| compound | conventional cell volume [Å³], experimental |
|---|---|
| Rb2MnF6 (P63mc, Z = 2, diffraction) | 282.1 |
| NdMn2Si2 (I4/mmm, Z = 2, diffraction) | 169.8 |
| Li (bcc, Im-3m, 2 atoms per cell) | 42.51 |
| Nb7B4C4 (Immm, Z = 2, diffraction) | 327.3 |
| Ru2MnSb (L21, Fm-3m, 16 atoms per cell, 298 K) | 238.4 |
| V4Ag2O11 (C2/m, 34 atoms per cell, diffraction) | 412.5 |
| Cs2HgCl4 (Pnma, 28 atoms per cell, diffraction) | 990.5 |
| ErTl3 (Pm-3m, Z = 1, diffraction) | 101.3 |